Simulation summary

SrAg2Se2 in P-3m1 / DD-RSH-CAM with spin-orbit coupling / theoretical electronic band gap: 1.79 eV
Im-3m Ta(110) on Pbam Bi2Al4O9(100) / r2SCAN+rVV10 / shortest film–substrate distance: 1.99 angstrom / interface dipole potential step ΔV: 2.39 eV
La2Rh4CuSn3 in P-4m2 / DFT (r2SCAN) / intensity reflection coefficient at 450 nm: 52 % / intensity reflection coefficient at 550 nm: 51 % / intensity reflection coefficient at 633 nm: 56 % / intensity reflection coefficient at 650 nm: 55 %
YSe3 in Cmcm / r2SCAN+rVV10 / elastic constant C44: 15.8 GPa / elastic constant C55: 70.3 GPa / elastic constant C66: 15.7 GPa
CaLa5Se6 in C2/m / r2SCAN+rVV10 / average volume per atom: 27.7 Å^3/atom
CsRbSn2Cl6 in C2/c / r2SCAN+rVV10 / formation energy relative to the convex hull: 63 meV/atom / cohesive energy: 3.29 eV/atom / density: 2.94 g/cm^3 / formation enthalpy with spin-orbit coupling: -1.640 eV/atom
Na2SO4-V, (001) face, 2 O termination above Na2S, from the bulk band edges / hybrid DFT (HSE06) / CBM depth below vacuum: 1.18 eV
BaO3 in Aea2 / DFT (r2SCAN) / ε(0): 10.3
CuCd2GaSe4 in I-42m, (101) face, a half layer of Cu termination above Se / r2SCAN+rVV10 / tensile surface stress τ averaged over in-plane directions: 0.0 N/m
Ag5BiS5 in C2/m / DFT (r2SCAN) / compression modulus: 50 GPa
Pd12P2H5 in P4mm / DFT (r2SCAN) / compression modulus: 170 GPa
HgTiPt6 in P4/mmm / PET-OMat-S (machine-learned potential) / lowest zone-center optical phonon frequency (negative if imaginary): 58.27 1/cm
MgSc2Pd3 in P4/mmm / DFT (PBEsol) / mean density of states in a window of roughly ±0.2 eV centred on EF: 0.530 states/eV per atom
LiAg3O2 in Ibam, T = 300 K / DFT (r2SCAN) / median velocity of phonons carrying heat along the best-conducting direction: 1.6 km/s / τ_median of heat carriers along the axis of largest κ: 3.2 ps
BiMg2VO6 in Cmcm / DFT (r2SCAN) / linear strain along a (%) per 1% increase in volume: 0.25 / axial strain εb (%) at a volume strain of 1%: 0.54 / percentage change in lattice constant c for a volume change of 1%: 0.21
Ga2AlN3 in Imm2, C substitutional on N, 4d site at (0, 0.16, 0.76) / r2SCAN with HSE06 band edges / 300 K emission peak width (FWHM) for capture of a CBM electron by the 0 charge state: 0.50 eV
Fm-3m Rh(111)/I4/mcm CsN3(110) contact / r2SCAN+rVV10 with HSE06 band edges (remark: this method failed a lab check: a barrier's change between two metals on one substrate) / Ec − EF at the interface: 4.85 eV / EF − Ev at the interface: 0.55 eV
NaB15 in Imma / B3LYP / average volume per atom: 7.9 Å^3/atom [experiment: volume = 7.92 Å³/atom (diffraction)]
alpha-Sb2Te3 / r2SCAN+rVV10 / vdW-corrected r2SCAN phonon thermal conductivity κph in the direction of best heat conduction at 300 K: 2.1 W/(m·K)
NbFeB in P-62m, (10-10) face, B termination above Nb / DFT (r2SCAN) / vacuum work function: 4.02 eV
AlBO3 in Pnma / DFT (r2SCAN) / me*[100]: 1.1 m_e / b-axis electron effective mass: 1.1 m_e / electron mass parallel to the c-axis: 1.3 m_e
Sn6Te7S2 in P1 / rev-vdW-DF2 / average volume per atom: 29.9 Å^3/atom
wurtzite-derived Zn2PN3 / hybrid DFT (HSE06) / theoretical smallest direct gap: 4.97 eV / theoretical electronic band gap Eg with SOC included: 4.17 eV [experiment: band gap = 3.8 eV (powder, 295 K, diffuse reflectance)]
SiGe in P3m1, biaxially strained by +1.5% in the (0001) plane / DFT (r2SCAN) / average volume per atom: 21.8 Å^3/atom
NaCu4Sb2 in R-3m / DFT (r2SCAN) / formation energy from the elements: -0.12 eV/atom
AgAuCl4 in C2/c, electrons / HSE06 + SOC / thermoelectric power at 600 K and a carrier density of 1e+18 cm⁻³: -617 μV K⁻¹ / thermoelectric power at 600 K and a carrier density of 1e+19 cm⁻³: -419 μV K⁻¹ / thermoelectric power at 600 K and a carrier density of 1e+20 cm⁻³: -227 μV K⁻¹ / thermoelectric power at 600 K and a carrier density of 1e+21 cm⁻³: -74 μV K⁻¹
Zr6In2N in Fm-3m / DFT (r2SCAN) / density: 7.19 g/cm^3 / decomposition energy ΔEd (compound minus competing phases): 79 meV/atom / cohesive energy: 5.49 eV/atom / Fermi-level density of states: 0.92 per eV per atom
MgSnTe2 in R-3m, under 1 GPa / DFT (PBEsol) / lowest zone-center optical phonon frequency (negative if imaginary): 51.77 1/cm
In0.9375Ga0.0625As/In0.8125Al0.1875As0.6875Sb0.3125 on In0.75Al0.25As(001) / HSE06 + SOC / conduction band lineup (In0.8125Al0.1875As0.6875Sb0.3125 measured from In0.9375Ga0.0625As): 0.374 eV / valence band lineup (In0.9375Ga0.0625As measured from In0.8125Al0.1875As0.6875Sb0.3125): -0.268 eV / theoretical band gap Eg of In0.9375Ga0.0625As: 0.333 eV / theoretical band gap Eg of In0.8125Al0.1875As0.6875Sb0.3125: 0.439 eV
CrSeS in P63mc / r2SCAN+rVV10 / rms vibrational amplitude of chromium along a single axis at T = 298 K: 0.084 angstrom / rms vibrational amplitude of selenium along a single axis at T = 298 K: 0.090 angstrom / rms vibrational amplitude of sulfur along a single axis at T = 298 K: 0.091 angstrom
GaAlCl4 in Pnna / r2SCAN+rVV10 and r2SCAN / αe: 6.86 / αh: 13.1 / ⟨ħω_LO⟩: 18 meV
Ti3Se4 in C2/m, under 6 GPa / DFT (PBEsol) / magnetic moment per atom: 0.00 Bohr magnetons per atom